{"compound": "Cl1 Co1 H1 O1", "space_group": "P63mc, hexagonal", "method": "SevenNet-0 (machine-learned potential)", "volume [Å³ per atom]": 13.7}
{"compound": "Hf2Nb2In", "space_group": "I4/mmm", "method": "DFT-r2SCAN", "volume [Å³ per atom]": 20.3}
{"compound": "RuB2-type OsB2", "method": "PBEsol, at 300 K with vibrations, on the crystal relaxed again in that", "volume [Å³ per atom]": 9.1, "experiment": "volume 9.18 Å³/atom (diffraction)"}
{"compound": "Ga1 Mo2 Ti1", "space_group": "P4/mmm, tetragonal", "method": "DFT-r2SCAN", "volume [Å³ per atom]": 15.3}
{"compound": "CrVO4-type TiPO4", "space_group": "Cmcm", "method": "r²SCAN+U", "volume [Å³ per atom]": 11.3, "experiment": "volume 11.09 Å³/atom (diffraction)"}
{"compound": "Au5 Pd1 Zr6", "space_group": "C2/m, monoclinic", "method": "DFT-r2SCAN", "volume [Å³ per atom]": 19.5}
{"compound": "Hg4 S1 Se1 Te2", "space_group": "I-4, tetragonal", "system": "(100) biaxial strain, ε = +1.6%", "method": "N12", "volume [Å³ per atom]": 31.6}
{"compound": "Cd1 In1 Na1 S4 Zn1", "space_group": "P1, triclinic", "system": "P1 site ordering, fraction of unlike pairs = 80%", "method": "DFT-HSE06", "volume [Å³ per atom]": 24.4}